When CuSn(BO3)2 (space group P-1) is calculated with HSE06, the theoretical band-gap energy is 4.01 eV.
When TiCo2PdSi4 (space group Pm, no. 6) is calculated with r2SCAN, the theoretical band-gap energy is 0.00 eV.
We ran PBEsol+D3(BJ)-ATM on L10 VIr (+5.4% shear strain between [110] and [001]) and found that its theoretical band-gap energy is 0.00 eV.
We ran GW (G0W0@r2SCAN) on SrZrTeO6 (space group P-31c) and found that its theoretical band-gap energy is 5.72 eV.
When Cs2HgCl4 (space group Pnma, no. 62) is calculated with r2SCANh, the theoretical band-gap energy is 4.22 eV.
When Y2Sc2AlN5 (space group R3m, no. 160) (-1% uniaxial strain along [1-100]) is calculated with evGW0@r2SCAN, the theoretical band-gap energy is 0.83 eV.
When C12H6HgI2N2O2 (space group Cc, no. 9) is calculated with r2SCAN+rVV10, the theoretical band-gap energy is 1.19 eV.
We ran BLYP on Cd5S4Se (space group R3m, no. 160) (at 4 GPa) and found that its theoretical band-gap energy is 0.82 eV.
When Sr4TeSe3 (space group P2/c, no. 13) is calculated with HSE06, the theoretical band-gap energy is 2.78 eV.
When NaNbWO6 (space group P-421m, no. 113) (-0.5% biaxial strain in the (001) plane) is calculated with evGW0@r2SCAN, the theoretical band-gap energy is 4.17 eV.
When Ag2PbHgCl6 (space group R3, no. 146) is calculated with HSE06, the theoretical band-gap energy is 3.00 eV.
When CaPd2P (space group Pnma, no. 62) is calculated with r2SCAN, the theoretical band-gap energy is 0.00 eV.
We ran r2SCAN+rVV10 on InGa2Te3 (space group C2/m) and found that its theoretical band-gap energy is 1.26 eV.
We ran HSE06 on K4Cu3(HAsO4)2(AsO4)2 (space group P21/c, no. 14) and found that its theoretical band-gap energy is 4.16 eV.
When Y2Pt3Si2 (space group Pbam) is calculated with r2SCAN, the theoretical band-gap energy is 0.00 eV.
We ran r2SCAN+rVV10 on B1 PbTe and found that its theoretical band-gap energy is 1.02 eV. Experimentally, it has a band gap of 0.19 eV (rock salt, 4 K, earlier experiment).
We ran HSE06 on TiTaMoO6 (space group P-31c, no. 163) and found that its theoretical band-gap energy is 2.41 eV.
We ran HSE06 on antifluorite Mg2Si (+2% uniaxial strain along [111], other dimensions held) and found that its theoretical band-gap energy is 0.53 eV. Experimentally, unstrained Mg2Si (antifluorite, Fm-3m) has a band gap of 0.77 eV (0 K, indirect).
We ran LAK on GdScS3 (space group Pnma, no. 62) (on the r2SCAN structure) and found that its theoretical band-gap energy is 2.41 eV. In the lab, GdScS3 (Pnma) shows a band gap of 2.1 eV (optical band gap).
When CrTiNbO6 (space group P42nm, no. 102) is calculated with HSE06, the theoretical band-gap energy is 3.35 eV.
We ran HSE06 on YTi2TaO8 (space group C2/m) and found that its theoretical band-gap energy is 3.95 eV.
When Mg2SnSiN4 (space group Pm, no. 6) (2 + 2 superlattice) is calculated with r2SCAN, the theoretical band-gap energy is 1.51 eV.
We ran revTPSS on CePtPO (space group P4/nmm, no. 129) (at 8 GPa) and found that its theoretical band-gap energy is 0.00 eV.
We ran HSE06 on Cs2Zn3NpF12 (space group R-3m, no. 166) and found that its theoretical band-gap energy is 4.10 eV.
We ran DD-RSH-CAM with spin-orbit coupling on Al6Ge5 (space group R-3c, no. 167) and found that its theoretical band-gap energy is 0.57 eV.
When TiSn2O6 (space group P42/mnm, no. 136) is calculated with DD-r2SCANH with spin-orbit coupling, the theoretical band-gap energy is 4.20 eV.
We ran HSE06 on Cs2Hg3I8 (space group Cm) (remark: it relaxed far from the starting structure) and found that its theoretical band-gap energy is 2.83 eV.
We ran CAM-B3LYP on Cs2K2Cd4AsP3 (space group Cm, no. 8) (at 0.5 GPa) and found that its theoretical band-gap energy is 3.15 eV.
We ran r2SCAN on HoN (space group Fm-3m, no. 225) (remark: 4f levels left out) and found that its theoretical band-gap energy is 0.41 eV. Measurements on HoN (Fm-3m) find a smallest direct gap of 1.48 eV (film, optical spectroscopy).
We ran HSE06 on the random-alloy phase of Sr2V0.25Cr0.75O4 (space group I4/mmm, no. 139) and found that its theoretical band-gap energy is 1.89 eV.
We ran HSE06 on Pr2SiO4(CN2) (space group P-1, no. 2) (remark: 4f levels left out) and found that its theoretical band-gap energy is 5.10 eV.
When Fe6Sc2N (space group P4/mmm, no. 123) (on the lattice of Fe6Ga2N) is calculated with HSE06, the theoretical band-gap energy is 0.00 eV.